Simulation summary

## B2 WMo (Pm-3m)
DFT (PBEsol) results
direction-averaged CLTE at room temperature: 4.732 ×10⁻⁶ K⁻¹
Gruneisen gamma at room temperature: 1.702
constant-pressure heat capacity at room temperature: 47.72 J/(mol K)
entropy S at T = 298.15 K: 61.36 J/(mol K)

## rock-salt YSe (Fm-3m)
DFT (PBEsol) results
direction-averaged CLTE at room temperature: 12.45 ×10⁻⁶ K⁻¹
Gruneisen gamma at room temperature: 1.874
constant-pressure heat capacity at room temperature: 49.46 J/(mol K)
entropy S at T = 298.15 K: 75.46 J/(mol K)

## body-centered cubic Nb
DFT (PBEsol) results
direction-averaged CLTE at room temperature: 7.405 ×10⁻⁶ K⁻¹
Gruneisen gamma at room temperature: 1.711
constant-pressure heat capacity at room temperature: 25.09 J/(mol K)
entropy S at T = 298.15 K: 35.54 J/(mol K)
experimental value: linear thermal expansion coefficient = 7.07 10⁻⁶/K (bcc), Grüneisen parameter = 1.58, heat capacity = 24.5 J/(mol K) (298 K), standard entropy = 36.4 J/(mol K) (298.15 K, evaluated compilation)

## Cd4Te3Se (Cm)
PET-OMAD-S (machine-learned potential) results
direction-averaged CLTE at room temperature: 4.535 ×10⁻⁶ K⁻¹
Gruneisen gamma at room temperature: 0.466
constant-pressure heat capacity at room temperature: 194.72 J/(mol K)
entropy S at T = 298.15 K: 376.24 J/(mol K)

## Mg6BiAs3 (Cm)
DFT (PBEsol) results
direction-averaged CLTE at room temperature: 14.42 ×10⁻⁶ K⁻¹
Gruneisen gamma at room temperature: 1.189
constant-pressure heat capacity at room temperature: 237.5 J/(mol K)
entropy S at T = 298.15 K: 348.4 J/(mol K)

## rock-salt CsF
DFT (PBEsol) results
direction-averaged CLTE at room temperature: 35.20 ×10⁻⁶ K⁻¹
Gruneisen gamma at room temperature: 1.792
constant-pressure heat capacity at room temperature: 51.38 J/(mol K)
entropy S at T = 298.15 K: 92.58 J/(mol K)
experimental value: linear thermal expansion coefficient = 32 10⁻⁶/K (NaCl type), Grüneisen parameter = 1.49 (expansion), heat capacity = 12.1 cal/(mol K) (298 K), standard entropy = 92.8 J/(mol K) (298 K)

## AlN (F-43m)
DFT (PBEsol) results
direction-averaged CLTE at room temperature: 3.092 ×10⁻⁶ K⁻¹
Gruneisen gamma at room temperature: 0.776
constant-pressure heat capacity at room temperature: 30.58 J/(mol K)
entropy S at T = 298.15 K: 20.60 J/(mol K)
experimental value: AlN (P63mc): heat capacity = 30.2 J/(mol K) (ceramic, 300 K), standard entropy = 20.2 J/(mol K) (single crystal, 298 K); AlN (hexagonal, P63mc): linear thermal expansion coefficient = 4 10⁻⁶/K (single crystal, whisker)

## B1 PbSe
DFT (PBEsol) results
direction-averaged CLTE at room temperature: 18.21 ×10⁻⁶ K⁻¹
Gruneisen gamma at room temperature: 2.051
constant-pressure heat capacity at room temperature: 50.76 J/(mol K)
entropy S at T = 298.15 K: 100.46 J/(mol K)
experimental value: linear thermal expansion coefficient = 20 10⁻⁶/K (clausthalite, 298 K), Grüneisen parameter = 1.65 (NaCl type), heat capacity = 50.2 J/(mol K) (cubic, 298 K), standard entropy = 24.5 cal/(mol K) (NaCl type, 298 K)

## B3 BeSe
DFT (PBEsol) results
direction-averaged CLTE at room temperature: 6.744 ×10⁻⁶ K⁻¹
Gruneisen gamma at room temperature: 0.834
constant-pressure heat capacity at room temperature: 39.54 J/(mol K)
entropy S at T = 298.15 K: 43.32 J/(mol K)

## Be (P63/mmc)
PET-OMAD-S (machine-learned potential) results
direction-averaged CLTE at room temperature: 12.77 ×10⁻⁶ K⁻¹
Gruneisen gamma at room temperature: 1.375
constant-pressure heat capacity at room temperature: 15.92 J/(mol K)
entropy S at T = 298.15 K: 8.970 J/(mol K)
experimental value: linear thermal expansion coefficient = 11.6 10⁻⁶/K (α, hexagonal), Grüneisen parameter = 1.17 (at normal volume (V/V0 = 1)), heat capacity = 16.4 J/(mol K) (grade I-70A), standard entropy = 9.5 J/(mol K) (hcp, 298 K)

## 3R-CuInO2
DFT (PBEsol) results
direction-averaged CLTE at room temperature: 3.369 ×10⁻⁶ K⁻¹
Gruneisen gamma at room temperature: 0.521
constant-pressure heat capacity at room temperature: 80.84 J/(mol K)
entropy S at T = 298.15 K: 97.76 J/(mol K)

## rock-salt NbC (Fm-3m)
DFT (PBEsol) results
direction-averaged CLTE at room temperature: 5.381 ×10⁻⁶ K⁻¹
Gruneisen gamma at room temperature: 1.867
constant-pressure heat capacity at room temperature: 37.24 J/(mol K)
entropy S at T = 298.15 K: 34.02 J/(mol K)
experimental value: linear thermal expansion coefficient = 6.7 10⁻⁶/K (fcc), heat capacity = 36.8 J/(mol K) (298 K), standard entropy = 35.4 J/(mol K) (298 K)

## antifluorite K2S
PET-OMAD-S (machine-learned potential) results
direction-averaged CLTE at room temperature: 31.83 ×10⁻⁶ K⁻¹
Gruneisen gamma at room temperature: 1.551
constant-pressure heat capacity at room temperature: 75.63 J/(mol K)
entropy S at T = 298.15 K: 118.98 J/(mol K)
experimental value: heat capacity = 74.7 J/(mol K) (298 K)

## YZn (R-3m)
PET-OMAD-S (machine-learned potential) results
direction-averaged CLTE at room temperature: 12.80 ×10⁻⁶ K⁻¹
Gruneisen gamma at room temperature: 1.232
constant-pressure heat capacity at room temperature: 49.32 J/(mol K)
entropy S at T = 298.15 K: 85.44 J/(mol K)

## Ag (Fm-3m)
PET-OMAD-S (machine-learned potential) results
direction-averaged CLTE at room temperature: 16.81 ×10⁻⁶ K⁻¹
Gruneisen gamma at room temperature: 2.338
constant-pressure heat capacity at room temperature: 25.10 J/(mol K)
entropy S at T = 298.15 K: 40.65 J/(mol K)
experimental value: linear thermal expansion coefficient = 20 10⁻⁶/K (cubic, 298 K), Grüneisen parameter = 2.5 (298 K, thermal expansion), heat capacity = 24.8 J/(mol K) (normal conditions), standard entropy = 10.2 cal/(mol K) (fcc)

## SnSi2 (I41/amd)
DFT (PBEsol) results
direction-averaged CLTE at room temperature: 12.31 ×10⁻⁶ K⁻¹
Gruneisen gamma at room temperature: 1.433
constant-pressure heat capacity at room temperature: 70.80 J/(mol K)
entropy S at T = 298.15 K: 100.35 J/(mol K)